Formula  Symmetry  Case  experiment  Theory  Volume in LDA [Å³ per atom]  Formation energy in LDA [eV per atom]
Zr2CuSb3  P-4m2  compare: mixture  volume 22.51 Å³/atom (diffraction)  LDA  20.90  -0.522